In the lab, AlPO4 (phase not stated) shows an optical gap of 8.1 eV. According to DD-RSH-CAM, high-cristobalite AlPO4 has a calculated VBM–CBM gap of 11.09 eV.
According to r2SCAN, Cu2ZnO2 (P21212, orthorhombic) has a ρ of 5.96 g/cm3, an energy above the lowest-energy combination of other phases of 59 meV per atom, an E_coh of 3.89 eV per atom and a N(E_F) of 0.02 per eV per atom.
At the r2SCAN level, AuCr2S4 (Fd-3m, cubic) shows a total magnetic moment per atom of 0.75 μ_B/atom.
At the r2SCAN level, Cu10Si3 (P63/m, hexagonal) shows a ħω_p (intraband, unscreened) of 6.07 eV, a lowest volume plasmon energy E_p of 15.89 eV, a plasmonic quality factor −ε_1/ε_2 at 633 nm of 0.20, a solar-weighted absorptance of an optically thick sample of 35 %, a visible light transmission (VLT) through a 10 nm film of 22 % and a hyperbolic bandwidth of 0.00 eV.
According to r²SCAN with spin–orbit coupling, free carriers (electrons) in Y6NiBr10 (P-1, triclinic) (remark: The undoped crystal's own electrons and holes change the coefficient by 10 μV/K or more up to 10¹⁸ per cm³ at 600 K and up to 10¹⁹ at 900 K, and the second set's often at heavier doping and lower temperature too. Those values hang on the gap, and on giving electrons and holes the same relaxation time. r2SCAN usually makes a gap too narrow. HSE06 gives these bands a gap of 0.86 eV) has a Seebeck coefficient at 900 K and a carrier concentration of 1e+18 cm⁻³ of -268 uV/K, a Seebeck coefficient at 900 K and a carrier concentration of 1e+19 cm⁻³ of -334 uV/K, a Seebeck coefficient at 900 K and a carrier concentration of 1e+20 cm⁻³ of -302 uV/K and a Seebeck coefficient at 900 K and a carrier concentration of 1e+21 cm⁻³ of -118 uV/K.
At the r²SCAN+rVV10 level, Cs3Sn2I4Br3 (Imm2, orthorhombic) shows a V_zz at the Sn nucleus of -2.28 ×10²¹ V/m² and a η_Q(Sn) of 0.97.
According to r2SCAN, Sc2GeAs (Cmcm, orthorhombic) has a wavelength of the reflectance dip of 650 nm and a reflectivity at the dip of 39 %.
At the r²SCAN+rVV10 level, DyH2(110)/YNiBi(110) (remark: this method failed a lab check: work of separation) shows a work of separation W_sep of 1.40 J/m^2.
According to r2SCAN, PuPO4 (P21/c, monoclinic) has an rms displacement of Pu along the a axis at 298 K of 0.068 Å, an RMS atomic displacement (Pu, b axis, 298 K) of 0.067 Å, an rms displacement of Pu along c at 298 K of 0.068 Å, an rms displacement of P along the a axis at 298 K of 0.062 Å, an RMS atomic displacement (P, b axis, 298 K) of 0.066 Å and an rms displacement of P along c at 298 K of 0.065 Å.
According to r²SCAN+rVV10, C14H24Pb2 (C2/m, monoclinic) has a formation enthalpy of 0.04 eV per atom.
At the r2SCAN level, GdNiAl2 (Cmcm, orthorhombic) shows a C_abs/V of a small sphere in water (400–700 nm) of 17 μm²/μm³ and a C_abs/V of a small sphere in water (700–1350 nm) of 5.3 μm²/μm³.
At the HSE06 with spin–orbit coupling level, BiP5 (P21/m) shows a Seebeck coefficient along the most conductive principal axis at room temperature without doping of -60 uV/K, a Seebeck coefficient along the most conductive principal axis at 600 K without doping of -53 uV/K, a Seebeck coefficient along the most conductive principal axis at 900 K without doping of -42 uV/K, a Seebeck coefficient α without doping (second most conductive axis, T = 300 K) of 25 uV/K, a Seebeck coefficient α without doping (second most conductive axis, T = 600 K) of 48 uV/K and a Seebeck coefficient α without doping (second most conductive axis, T = 900 K) of 62 uV/K.
According to AFQMC on cohesion (against r²SCAN), LiCuMgSiS4 (I-4, tetragonal) has a cohesive energy correction ΔE_coh from AFQMC of 0.05 eV per atom.
According to r²SCAN+rVV10 with HSE06 band edges, a film of Bi2O3(010) on hexagonal MoTe2(0001) has a valence band offset ΔE_v (positive if lower in MoTe2) of -0.665 eV and a conduction band offset ΔE_c (positive if lower in MoTe2) of 1.19 eV.
At the r2SCAN level, WC-type VN(10-11) shows a surface energy of 3.28 J/m^2.
According to r2SCAN, MgPtO3 (Cmcm) has a hole effective mass along the c axis of 1.7 mₑ, an effective mass of holes in the a direction of 1.9 mₑ and a hole effective mass along the b axis of 16 mₑ.
At the r2SCAN level, LiPdCd (P3m1, trigonal) shows a ħω_p (intraband, unscreened) of 6.36 eV, a minimum principal-axis bare plasma energy ħω_p,min of 6.13 eV, a plasmonic quality factor −ε_1/ε_2 at 633 nm of 0.48, a solar-weighted absorptance of an optically thick sample of 34 %, a visible light transmission (VLT) through a 10 nm film of 32 % and a hyperbolic bandwidth of 0.00 eV.
According to r2SCAN, LaNiAs (I41md) has a V_zz at the La nucleus of -4.15 ×10²¹ V/m², a η_Q(La) of 0.36, a La quadrupolar coupling constant C_Q (absolute value) of 20.7 MHz, a highest NQR transition frequency for La of 4.37 MHz, a V_zz at the Ni nucleus of 8.91 ×10²¹ V/m² and a η_Q(Ni) of 0.07.
According to r2SCAN, Na2TlIn6 (R-3m, rhombohedral) has a hyperbolic bandwidth of 0.00 eV and a mean ε2 over 800–2500 nm (interband only, no Drude term) of 62.
According to r²SCAN+rVV10, Pa2NiBi4 (P-4m2, tetragonal) has a V_zz at the Ni nucleus of 1.46 ×10²¹ V/m², a η_Q(Ni) of 0.00, a Ni quadrupolar coupling constant C_Q (absolute value) of 5.72 MHz and a highest NQR transition frequency for Ni of 2.86 MHz.
At the r2SCAN level, SnW2O8 (P2/c, monoclinic) shows an rms displacement of O along the a axis at 298 K of 0.084 Å, an RMS atomic displacement (O, b axis, 298 K) of 0.082 Å and an rms displacement of O along c at 298 K of 0.085 Å.
According to r2SCAN, YMn3Ni2 (Cmmm, orthorhombic) has a lightness in the CIE L*a*b* color space of 79, a CIELAB a* of 1, a CIELAB yellow-blue coordinate b* of 3 and a C* value in CIELAB color space of 3.
According to r²SCAN+rVV10, C10H14CoN2O10P2 (P21/c, monoclinic) has a magnetic moment on the cobalt atom of 2.58 Bohr magnetons.
According to r2SCAN, TaRh6Ga5 (Cmmm, orthorhombic) has an average atomic basin volume of tantalum from Bader analysis of 12.2 Å^3, an average atomic basin volume of rhodium from Bader analysis of 16.5 Å^3 and an average atomic basin volume of gallium from Bader analysis of 11.3 Å^3.
According to r²SCAN+rVV10, YAlSe3 (Cmc21, orthorhombic) (600 K) has a κ_L,a of 3.3 W m-1 K-1, a κ_lat (b axis) of 0.42 W m-1 K-1 and a phonon thermal conductivity parallel to c of 1.9 W m-1 K-1.
At the r2SCAN level, V5Cr4Fe (P4/mmm, tetragonal) shows a V_zz at the Fe nucleus of -2.75 ×10²¹ V/m² and a η_Q(Fe) of 0.00.
In experiments on CuGaTe2 (chalcopyrite, I-42d), the band gap is 1.23 eV. At the HSE06 level, CuGaTe2 (R3m) shows a calculated VBM–CBM gap of 0.00 eV.
According to r²SCAN with spin–orbit coupling, C4H4ClN3 (P21/c, monoclinic) has a spin splitting ΔE_VB of 0.00 meV, a spin-splitting coefficient α_VB of 0.00 eV Å, a conduction-band spin splitting of 0.00 meV and a spin-splitting strength α in the conduction band of 0.00 eV Å.
At the r2SCAN level, ScMg11Cd (C2/m, monoclinic) shows a formation enthalpy of 0.01 eV per atom.
At the r2SCAN level, CaAuZn2Al (Imm2, orthorhombic) shows an average QTAIM charge of Ca of 1.43 e, an average QTAIM charge of Au of -1.81 e, an average QTAIM charge of Zn of -0.39 e and an average QTAIM charge of Al of 1.17 e.
In the lab, K4Nb6O17 (Pna21) shows a volume of 15.55 Å³/atom (diffraction). According to r2SCAN, K4Nb6O17 (Pna21, orthorhombic) has a V/N of 15.6 Å3/atom.
According to r2SCAN, Hf3CoGe3(10-1) (C2/m, monoclinic) (ISPIN = 1) has a work function Φ of 3.79 eV.